Simulation summary

intermetallic Zr4Ru2Rh [R-3m] was studied in r2SCAN meta-GGA (remark: metallic, and in good metals electrons carry most of the heat), where its bulk over shear modulus equals 3.00, its longitudinal sound speed equals 5.19 km/s, its transverse sound speed equals 2.49 km/s, its mean sound speed equals 2.80 km/s, its Debye temperature equals 311 K and its minimum lattice thermal conductivity equals 0.79 W/(m K).

hafnium trisulphide [P21/m] was studied in HSE06+D3, where its volume equals 20.6 Å³ per atom.

sodium gold oxide (Na3AuO2) [Ibam] was studied in r2SCAN meta-GGA, where its hole mass (along c) equals 0.19 m_e, its hole mass (along a) equals 2.1 m_e and its hole mass (along b) equals 5.2 m_e.

Within r2SCAN meta-GGA, intermetallic Ni6ZnSn [P-6m2] is found to have a shear modulus of 75.0 GPa, a Young's modulus of 198 GPa, a Poisson ratio of 0.32, a density of 9.38 g/cm³, a hydrostatic bulk modulus of 184 GPa and a universal anisotropy index of 0.19.

intermetallic PdPtBi2 [P-3m1] was studied in r2SCAN meta-GGA (remark: metallic, and in good metals electrons carry most of the heat), where its bulk over shear modulus equals 3.81, its longitudinal sound speed equals 3.33 km/s, its transverse sound speed equals 1.47 km/s, its mean sound speed equals 1.66 km/s, its Debye temperature equals 174 K and its minimum lattice thermal conductivity equals 0.43 W/(m K). When PdPtBi2 (alloy, hexagonal NiAs type, Pd and Pt randomly sharing one site, P63/mmc) is measured, the Debye temperature is 165 K (calorimetric, specific heat).

Within r2SCAN meta-GGA, AuGeLa3S7 [P63] (remark: signs depend on the cell's orientation) is found to have a Pockels coefficient (r33) of -0.81 pm/V, a Pockels coefficient (r51) of -0.65 pm/V, a Pockels coefficient (r13) of -0.42 pm/V and a Pockels coefficient (r41) of 0.23 pm/V.

intermetallic Nb5CrRu4 [P4/mmm] was studied in r2SCAN meta-GGA, where its volume equals 15.6 Å³ per atom.

Within r2SCAN meta-GGA, Li2AgBi [F-43m] is found to have a states at Fermi level with spin-orbit coupling of 0.04 per eV per atom.

magnesium hafnium titanium nitride (Mg3Hf2TiN6) [C2/m] was studied in HSE06 hybrid DFT, where its electronic permittivity equals 7.37, its refractive index equals 2.71, its birefringence equals 0.437, its reflectance below the gap equals 0.213 and its electronic polarisability equals 21.0 Å³ per formula unit.

Rb3LaEr2Te6 [C2/m] was studied in r2SCAN+rVV10 shifted to the HSE06 gap (remark: 4f levels left out), where its calculated onset above band gap equals 0.76 eV, its onset of direct absorption at 10 per μm equals 2.97 eV, its direct absorption at 589 nm equals 0.00 per μm and its efficiency of an ideal solar cell 0.5 μm thick by direct absorption equals 4.9 %.

rubidium indium neptunium bromide (RbIn2NpBr6) [R3] was studied in r2SCAN+rVV10, where its site moments (Np) equals 3.75 μB.

Be2Cd3SSe4 [Imm2] was studied in DFT (PBEsol), where its lowest optical phonon at the zone centre (negative if imaginary) equals 39.85 cm⁻¹, its mean electronic relative permittivity equals 6.867 and its long-wavelength refractive index (mean over directions) equals 2.620.

intermetallic Mg2NiCu4Zn [P4/mmm] was studied in r2SCAN meta-GGA, where its unscreened plasma energy of free electrons equals 6.80 eV, its lowest plasmon equals 11.38 eV, its plasmonic quality −ε1/ε2 at 633 nm equals 1.2, its sunlight absorbed by an opaque piece equals 25 %, its daylight through a 10 nm film equals 33 % and its width of hyperbolic range equals 0.00 eV.

a Pb5SSe3Te(100) slab [I4mm] (film thickness 8.7 Å) was studied in rMS-RPBEl, where its calculated band gap equals 1.10 eV.

CsPbSbBr6 [P312] was studied in r2SCAN+rVV10, where its hole mass (in the ab plane) equals 35 m_e and its hole mass (along c) equals 5.9 m_e.

gadolinium bismuth oxide (GdBiO4) [C2/c] was studied in r2SCAN meta-GGA, where its rms displacement along one axis at 298 K (Gd) equals 0.067 Å, its rms displacement along one axis at 298 K (Bi) equals 0.064 Å and its rms displacement along one axis at 298 K (O) equals 0.085 Å.